Simulation summary

With r2SCAN+rVV10, we obtain for Na(NH3)2Br in C2/c a calculated E_g (direct) of 4.63 eV. Experiment gives Ca2FeO3Cl (P4/nmm) a band gap of 2.19 eV (ellipsometry). Calculations on Ca2FeO3Cl in P4/nmm with HSE06 yield a calculated E_g (direct) of 3.90 eV. With HSE06, we obtain for TlCrSnCl6 in P312 a calculated E_g (direct) of 2.57 eV and a bandgap calculated with spin–orbit coupling (SOC) of 2.49 eV. With HSE06, we obtain for InP5 in Pmc21 a calculated E_g (direct) of 1.20 eV and a bandgap calculated with spin–orbit coupling (SOC) of 0.89 eV. With HSE06, we obtain for CrRuIrGa in F-43m a calculated E_g (direct) of 0.39 eV. With HSE06, we obtain for BeZrO3 in R-3c a calculated E_g (direct) of 6.07 eV. With r2SCAN+rVV10, we obtain for KPdPaSe3 in Cmcm a calculated E_g (direct) of 0.78 eV and a bandgap calculated with spin–orbit coupling (SOC) of 0.44 eV. Calculations on ScGaAl2S6 in C2/c with r2SCAN yield a calculated E_g (direct) of 1.66 eV. Calculations on orthorhombic BeSiN2 in Pna21 with HSE06 yield a calculated E_g (direct) of 6.67 eV and a bandgap calculated with spin–orbit coupling (SOC) of 6.50 eV. As measured, EuCdGeS4 (Ama2) has a band gap of 2.5 eV (orthorhombic). With HSEsol, we obtain for EuCdGeS4 in Ama2 a calculated E_g (direct) of 2.05 eV. Calculations on Ba2PdH4 in I4/mmm with r2SCAN+rVV10 yield a calculated E_g (direct) of 1.93 eV. With HSE06, we obtain for ScIn3S6 in P21/m a calculated E_g (direct) of 2.30 eV and a bandgap calculated with spin–orbit coupling (SOC) of 2.06 eV. With HSE06, we obtain for GaAlTe3 in Cc a calculated E_g (direct) of 1.85 eV, a bandgap calculated with spin–orbit coupling (SOC) of 1.22 eV and a calculated lowest direct bandgap including spin-orbit interaction of 1.68 eV. Calculations on MgHgTe2 in R3m with HSE06 yield a calculated E_g (direct) of 0.98 eV. With revPBE, we obtain for La4FeSb2Se10 in Pbcm a calculated E_g (direct) of 0.14 eV. As measured, V2O3 (monoclinic, C2/c) has an optical gap of 0.66 eV (low-temperature insulating phase). Calculations on V2O3 in Pbca with HSE06 yield a calculated E_g (direct) of 2.20 eV. Calculations on LiTlP2O7 in P21 with HSE06 yield a calculated E_g (direct) of 4.56 eV, a bandgap calculated with spin–orbit coupling (SOC) of 4.26 eV and a calculated lowest direct bandgap including spin-orbit interaction of 4.56 eV. In experiments on MgF2 (P42/mnm), the band gap is 12.4 eV (reflectance) and the band gap is 12.0 eV. Calculations on MgF2 in Imma with HSE06 yield a calculated E_g (direct) of 8.67 eV and a bandgap calculated with spin–orbit coupling (SOC) of 8.60 eV. With HSE06, we obtain for MgZnSe2 in Pmc21 a calculated E_g (direct) of 2.94 eV. With HSE06, we obtain for Ag2MgSnTe4 in I-42m a calculated E_g (direct) of 0.82 eV. Calculations on CaZnMn3Si5O15 in P-1 with HSE06 yield a calculated E_g (direct) of 4.58 eV. In experiments on InSe (R3m), the smallest direct gap is 1.35 eV (rhombohedral). Calculations on gamma-InSe in R3m with B3LYP (remark: it relaxed far from the starting structure) yield a calculated E_g (direct) of 2.16 eV. Calculations on GdIrO3 in Pnma with r2SCAN yield a calculated E_g (direct) of 1.53 eV. With HSE06, we obtain for Pb4Bi2Te7 in R-3m a calculated E_g (direct) of 0.98 eV and a bandgap calculated with spin–orbit coupling (SOC) of 0.00 eV. With r2SCAN, we obtain for Tl4As2O7 in P-3m1 a calculated E_g (direct) of 3.07 eV and a bandgap calculated with spin–orbit coupling (SOC) of 2.78 eV. With GW (G0W0@r2SCAN), we obtain for NiPtO3 in R-3 a calculated E_g (direct) of 3.03 eV, a bandgap calculated with spin–orbit coupling (SOC) of 2.96 eV, a renormalisation factor Z at the valence-band maximum of 0.71 and a renormalisation factor Z at the conduction-band minimum of 0.72. Calculations on orthorhombic perovskite SrZrO3 in Pnma (geometry optimized with r2SCAN) with r2SCAN0 yield a calculated E_g (direct) of 6.50 eV. Calculations on Cs(C2HO4)(C2H2O4)·2H2O in P-1 with HSE06 yield a calculated E_g (direct) of 4.87 eV and a bandgap calculated with spin–orbit coupling (SOC) of 4.87 eV. With HSE06, we obtain for Ba(OH)Cl in Pnma a calculated E_g (direct) of 6.60 eV and a bandgap calculated with spin–orbit coupling (SOC) of 6.58 eV. With HSE06, we obtain for CuFeIO6 in Pc a calculated E_g (direct) of 2.75 eV and a bandgap calculated with spin–orbit coupling (SOC) of 2.74 eV. Calculations on KNaAmF6 in P-1 with HSE06 yield a calculated E_g (direct) of 3.23 eV. Calculations on Mg2Mo3O8 in P63mc with HSE06 yield a calculated E_g (direct) of 3.04 eV and a density of 5.46 g/cm3.